Calculated properties

Q: What does r2SCAN+U shifted to the HSE06 gap give for Ce1 O4 Sr1 V1 (I4mm)?
A: The refractive index at 589 nm (E ⊥ c) is 2.18 and the refractive index for 589 nm light polarised parallel to the c-axis is 2.14.

Q: What does r2SCAN give for Sn1 Ti2 (P6_3/mmc)?
A: The ε″ (interband, 3 eV) is 14 and the ε″ (interband, 5 eV) is 9.7.

Task: estimate the r2SCAN result for Cr2 N1 Pt1 V1 (P4/mmm).
Answer: volume 12 Å3/atom

Q: What does r2SCAN+rVV10 give for Ba2 F2 Hg1 Te2 (P-4m2)?
A: The volume is 28 Å3/atom.

Task: estimate the r2SCAN+U+rVV10 and HSE06 result for Ba2VSe4 (P21/m).
Answer: max. polar LO freq. 379 cm^-1

Task: estimate the BEEF-vdW result for Rh1 Ta1 Zr2 (Cmmm).
Answer: density of electronic states g(E) within roughly 0.4 eV on either side of the Fermi level 0.926 states/eV per atom

Task: estimate the r2SCAN result for H1 Ho1 O12 P4 (P2_1/c) (remark: 4f levels left out).
Answer: energy above the convex hull 0.0 meV atom⁻¹ and density 3.50 g cm⁻³

Task: estimate the MACE-MPA-0 (machine-learned potential) result for Fe1 In5 Rh4 (P4/mmm).
Answer: lowest zone-center optical phonon frequency (negative if imaginary) 51.12 cm^-1

Task: estimate the N12-SX result for Ga1 Mn1 Rh2 (Fm-3m).
Answer: density of electronic states g(E) within roughly 0.2 eV on either side of the Fermi level 0.391 states/eV per atom, near-E_F spin polarization 49.60 % and maximum local spin moment 3.765 μ_B

Task: estimate the r2SCAN result for Al1 Rh1 Ru1 Ti1 (F-43m).
Answer: phonon free energy F_ph(50 K) 44 meV atom⁻¹, phonon free energy F_ph(100 K) 43 meV atom⁻¹, phonon free energy F_ph(200 K) 32 meV atom⁻¹, phonon free energy F_ph(298 K) 11 meV atom⁻¹, phonon free energy F_ph(600 K) -94 meV atom⁻¹ and phonon free energy F_ph(1000 K) -290 meV atom⁻¹

Task: estimate the HSEsol result for Ag1 As1 Li1 P1 Th1 (P3m1) (non-spin-polarized).
Answer: calculated band gap E_g 1.2 eV

Q: What does r2SCAN give for H1 Se1 Y1 (P-6m2)?
A: The distance between the nearest yttrium and hydrogen atoms is 2.22 Å and the distance between the nearest yttrium and selenium atoms is 2.96 Å.

Task: estimate the HSE06+D3 result for C3H2F6O4S2 (P2_1).
Answer: volume 13 Å3/atom
In the lab, C3H2F6O4S2 (P21) shows a volume of 13.13 Å³/atom (294 K, diffraction).

Q: What does r2SCAN give for Gd8 H3 K8 N3 O13 (R-3m)?
A: The formation energy per atom is -2.4 eV per atom.

Task: estimate the HSE06 result for high-temperature tetragonal NbPO5 ((100) biaxial strain, ε = +0.8%).
Answer: lowest zone-center optical phonon frequency (negative if imaginary) 66.29 cm^-1

Q: What does SevenNet-l3i5 (machine-learned potential) give for CsTaF3 (Pm-3m)?
A: The VRH Poisson's ratio is 0.367.